Calculated properties

[r2SCAN+rVV10, from the Fermi surface] Pt2SbTe2 in R3m: direction-averaged plasma frequency = 3.15 eV
[SCAN] rhombohedral InBNSb in R3m: E_form = 0.05 eV per atom
[r2SCAN+rVV10] hexagonal SeO2 (selenious anhydride) in P63/m: density = 3.80 g cm⁻³, atomization energy per atom = 3.51 eV per atom [lab value: SeO2 (downeyite, P42/mbc): density = 4.161 g/cm³ (X-ray)]
[vdW-DF-cx] rock-salt titanium(IV) carbide: D(E) averaged from about 0.2 eV below to about 0.2 eV above EF = 0.149 states/eV per atom
[r2SCAN+D4] hexagonal LiI3 in P-62c: E_form = -0.61 eV per atom
[the RPA on formation and cohesion (on r2SCAN's orbitals)] cubic barium difluoride: RPA energy of formation ΔEf = -4.13 eV per atom, cohesive energy E_coh from ACFDT-RPA = 5.21 eV per atom [lab value: formation enthalpy = -286.9 kcal/mol (single crystal, 298 K), cohesive energy = 5.31 eV per atom (heats of formation)]
[PBEsol] rock-salt tin antimonide in Fm-3m: polycrystalline Poisson's ratio ν (Hill average) = 0.295, longitudinal sound velocity vl (polycrystalline) = 3.688 km s⁻¹, vt (polycrystal) = 1.987 km s⁻¹, Debye temperature ΘD from the average sound velocity = 216.8 K [lab value: SnSb (rhombohedral, incommensurately modulated superlattice, R-3m): Debye temperature = 208 K (calorimetric, specific heat)]
[r²SCAN] orthorhombic KTiO3H in Pmma: net magnetization = 0.00 μ_B/atom
[PBE] trigonal Zr2HfCN2 in P-3m1, on the lattice of HfNb2CN2: D(E) averaged from about 0.2 eV below to about 0.2 eV above EF = 0.264 states/eV per atom
[HSE06] cubic ZnCuAs in F-43m: computed minimum direct band gap = 0.12 eV, density = 6.63 g cm⁻³, signed distance to the hull of all other phases (positive above) = 39 meV per atom
[r2SCAN+D4] cubic CsCaH3 (caesium calcium hydride) in Pm-3m, +2% biaxial strain in the (111) plane: wavenumber of the lowest-lying optical phonon at the Brillouin zone centre (negative if imaginary) = 109.2 1/cm, ⟨ε∞⟩ = 3.192, orientationally averaged refractive index in the long-wavelength limit = 1.787, optical anisotropy Δn (ne − no) = 0.000
[r2SCAN, from the Fermi surface] tetragonal Ir7Fe in P4/mmm: direction-averaged plasma frequency = 5.88 eV